Calculated properties

| Formula | Space group | Case | Functional | Remark | Electronic specific-heat coefficient γ [mJ/(mol K²)] | expt. |
|---|---|---|---|---|---|---|
| MoN$_2$Ta | Pmma, #51 | - | PBEsol+DMFT | - | 4.984 | - |
| Cu$_2$La$_2$O$_5$ | C2/m, #12 | - | PBEsol+DMFT | doubtful: the run may have ended in a false, metastable or unconverged electronic or spin state | 20.430 | - |
| B20 NiSi | P213 | -2.4% uniaxial strain along [111] | PBEsol+DMFT | - | 1.432 | unstrained NiSi (Pnma): Sommerfeld coefficient = 1.73 mJ/(mol K²) |
| HfZrFe4 | P-3m1 | on the lattice of HfTiFe4 | PBEsol+DMFT | - | 58.302 | - |